First-principles data

Co2B2O3Se3 [P1] was studied in r2SCAN+rVV10, where its mean atomic volume equals 14.9 Å3/atom.

palladium selenate (PdSeO₄) [C2/c] was studied in r2SCAN, where its mean atomic volume equals 15.4 Å3/atom.

Ga4PAs3 [Amm2] was studied in PET-OMAD-S+D3(BJ) (machine-learned potential), where its mean atomic volume equals 21.4 Å3/atom.

H₈TiN₂F₆ [P-3m1] (at 1 GPa) was studied in rev-vdW-DF2, where its mean atomic volume equals 8.1 Å3/atom. When H8TiN2F6 (P-3m1) at ambient pressure is measured, the volume is 8.39 Å³/atom (diffraction).

Ca3PbS4 [P4/mmm] was studied in PET-OMat-S (machine-learned potential), where its mean atomic volume equals 24.4 Å3/atom.

Sc3InAlN5 [R3m] (at 6 GPa) was studied in r2SCAN, where its mean atomic volume equals 10.8 Å3/atom.

Within r2SCAN, CuGaO2 [I-42d] is found to have a mean atomic volume of 11.7 Å3/atom. Measurements on CuGaO2 (R-3m) find a volume of 11.32 Å³/atom (diffraction).

Within r2SCAN, ZnSiTeO₆ [P4₂nm] is found to have a mean atomic volume of 9.8 Å3/atom.